Computed values

r²SCAN linear response, Monte Carlo run on KFeO2 (I-42d) finished: Néel temperature by linear response = 982 K; vs experiment: KFeO2 (Pbca): Néel temperature 1000 K (roughly, by neutron diffraction, on a powder)
PBEsol+U+D3(BJ)-ATM run on ordered Hf0.5Ti0.5S2 (P2_1/m) finished: volume = 18 Å³/atom